Values from experiment

## CsB5H8O12 (C2/c, 104 atoms per cell, diffraction)
Measured results
unit cell volume: 1173 Å³, or 11.28 Å³ per atom

## CoO (Fm-3m, 8 atoms per cell)
Measured results
unit cell volume: 77.36 Å³, or 9.67 Å³ per atom

## CoH20S2N2O14 (P21/c, 78 atoms per cell, 298 K, diffraction)
Measured results
unit cell volume: 691 Å³, or 8.86 Å³ per atom

## H7C6N2ClO2 (P-1, 36 atoms per cell, 170 K, diffraction)
Measured results
unit cell volume: 386 Å³, or 10.72 Å³ per atom